DFT results

formula, symmetry, case, theory, remark, result, expt.
Rh8SnSb2, Immm, -, DFT-r2SCAN, "metallic, and in good metals electrons carry most of the heat", K/G 2.68; longitudinal sound velocity 5.15 km s⁻¹; S-wave velocity V_S 2.57 km s⁻¹; mean sound velocity v_m 2.88 km s⁻¹; Debye temperature 340 K; theoretical minimum κ_L 0.90 W/(m K), -
Sr₃Sc₂Cr₂As₂O₅, No. 139, -, PBEsol+DMFT, -, maximum long-time d-shell magnetic moment in the paramagnetic phase 3.428 μ_B; max. instantaneous d moment 3.715 μ_B, -
BaHoFe₂O₅, No. 51, -, r2SCAN+U, 4f levels left out, computed band gap E_g 1.34 eV, -
RbErS₂(0001) (R-3m)/lanthanum zirconate (110) (Fd-3m), -, -, r2SCAN+rVV10, -, W_sep 0.70 J/m^2; shortest nearest-neighbor distance across the interface 2.74 Å; dipole-induced potential shift at the interface -2.42 eV, -
Al2Te5, I4/m, at 300 K, r2SCAN+rVV10, -, median heat-carrier MFP 54 nm; median velocity of the phonons responsible for heat conduction 1.7 km s⁻¹; median lifetime of the phonons responsible for heat conduction 28 ps, -
PdPtNi₂GeSi, No. 99, -, MACE-MPA-0 (machine-learned potential), -, lowest optical phonon frequency at Γ (imaginary shown as negative) 84.15 1/cm, -
PaCu₄Ag, No. 216, -, DFT-r2SCAN, -, DOS effective mass m_d* of the conduction band 33 m_0; effective DOS N_c (T = 300 K) 4.8e+21 cm^-3; energy separation to the next conduction band 0.00 eV; m_h* 0.97 m_0; m_h* (DOS) 3.3 m_0; N_V (300 K) 1.5e+20 cm^-3, -
MgTi2FeIr2Ga2, P-4m2, -, DFT-r2SCAN, -, density of states at the Fermi level with spin-orbit coupling 0.47 per eV per atom, -
C₄H₁₄Br₄N₂Pb (112), No. 2, terminated by 2 Br over H₇Br, r2SCAN+rVV10, -, average surface stress (f_xx + f_yy)/2 (positive in tension) 0.0 N/m, -
Sc₄Ir₂Ag, No. 166, -, DFT-r2SCAN, -, DOS(E_F) 0.59 per eV per atom, -
Au₅Ga₃, No. 123, -, r2SCAN+SOC, -, density of electronic states g(E) within roughly 0.2 eV on either side of the Fermi level 0.306 states/eV per atom, -
ScAgZn₁₄, No. 38, -, DFT-r2SCAN, -, hyperbolic bandwidth 0.00 eV; average interband ε₂ between 800 and 2500 nm 78, -
Sc₆SbTe₂, No. 62, -, DFT-r2SCAN, -, zz component of the Sb electric-field-gradient tensor in its principal axis system -7.85 ×10²¹ V/m²; asymmetry parameter of the electric field gradient at Sb 0.58; Sb quadrupolar coupling constant C_Q (absolute value) 103 MHz; maximum antimony nuclear quadrupole resonance (NQR) frequency 29.2 MHz, -
Ag₂ZnSiO₄, No. 82, -, SevenNet-l3i5 (machine-learned potential), -, lowest optical phonon frequency at Γ (imaginary shown as negative) 42.68 1/cm, -
Mg₇Hg₈GeSi₁₆As₃₂, No. 82, -, r2SCANh, -, V/N 23.6 Å^3/atom, -
Ba6IrAu, R3, -, anisotropic Eliashberg theory in r2SCAN, -, anisotropic Eliashberg T_c (r2SCAN) 0.0 K, -
BaRh, No. 166, -, r2SCAN with spin–orbit coupling, -, magnetic polarization J (spin only) 0.12 T, -
CuAg₈, No. 162, -, DFT-r2SCAN, -, volume-specific absorption cross-section σ_abs/V of a small sphere in H₂O (400–700 nm) 50 μm²/μm³; volume-specific absorption cross-section σ_abs/V of a small sphere in H₂O (700–1350 nm) 0.37 μm²/μm³, -
LiCdInF₆, No. 102, -, DFT-HSE06, -, "computed smallest direct band-gap energy E_g,dir 6.42 eV; computed E_gap with SO coupling 6.09 eV", -
ordered MgSiAs₁.₅P₀.₅, No. 5, "As vacancy defect (VAs), site 2a at 0 0.7 0", r2SCAN with HSE06 band edges, -, "zero-phonon transition energy for hole capture by the q = -1 defect 0.99 eV; reorganization energy for hole capture by the q = -1 defect 0.28 eV; average phonon energy for hole capture in charge state -1 25 meV; Huang–Rhys factor S (lower bound, hole capture, q = -1) 11.3; classical barrier for nonradiative hole capture in charge state -1 0.44 eV; luminescence peak if a centre of charge -1 captures a hole radiatively 0.71 eV", -
Cr₃Ir₇, No. 38, "double counting: fixed, bands: pbesol, kelvin: 600", PBEsol+DMFT at 600 K with a fixed double counting, -, magnetic-ion contribution to the states at the poorer edge of the DMFT gap (0 if there is no gap or a wide band sets it) 0.00 %, -
La2(CN2)NBr, Cmmm, -, DFT-r2SCAN, -, E_above_hull 0.0 meV per atom; E_coh per atom 5.97 eV/atom; crystal density 5.20 g/cm3, -
K₄Pt₃S₅, No. 193, -, DFT-r2SCAN, -, ΔE_f -0.98 eV/atom, -
V₅Se₂S₂ (001), No. 12, 19.3 Å film, DFT-HSE06, -, work function φ 3.78 eV, -
Y3CuO6, P-1, "(1-10) surface, ending in O over O and O", DFT-r2SCAN, -, vertical relaxation of surface oxygen (negative towards the centre of the slab) -0.06 Å, -
Hf₃Rh₂CuZn₃, No. 189, -, DFT-r2SCAN, -, zz component of the Hf electric-field-gradient tensor in its principal axis system 13.6 ×10²¹ V/m²; asymmetry parameter of the electric field gradient at Hf 0.43; Hf quadrupolar coupling constant C_Q (absolute value) 1108 MHz; maximum hafnium nuclear quadrupole resonance (NQR) frequency 233 MHz; zz component of the Rh electric-field-gradient tensor in its principal axis system 11.3 ×10²¹ V/m²; asymmetry parameter of the electric field gradient at Rh 0.00, -
amorphous Ge₁₇As₁₀Te₇₃, -, -, r2SCAN+rVV10, a learned potential made the glass, harmonic specific heat at 500 K 0.218 kJ/(kg K); harmonic specific heat at 600 K 0.219 kJ/(kg K), -
SrVF₅, No. 14, -, r2SCAN+U, -, DOS effective mass m_d* of the conduction band 28 m_0; effective DOS N_c (T = 300 K) 3.7e+21 cm^-3; spacing of the two lowest conduction bands in the spin channel of the CBM 0.00 eV; m_h* (DOS) 22 m_0; N_V (300 K) 2.6e+21 cm^-3; energy separation to the next valence band of the same spin 0.00 eV, -
Sm₂(CN₂)₃, No. 12, -, DFT-r2SCAN, without LO-TO splitting, maximum zone-center phonon frequency (no LO-TO splitting) 2086 1/cm, highest zone-centre phonon = 2023 cm⁻¹ (infrared)
CaPtSn, No. 62, -, DFT-r2SCAN, -, computed band gap E_g 0.00 eV, -
ordered Sr₄.₅Ca₀.₅Si₃, No. 87, -, DFT-r2SCAN, -, position of the reflectivity dip 700 nm; dip reflectance 37 %, -
Li₃SmTb₂Te₆, No. 12, -, DFT-HSE06, 4f levels left out, computed band gap E_g 1.44 eV, -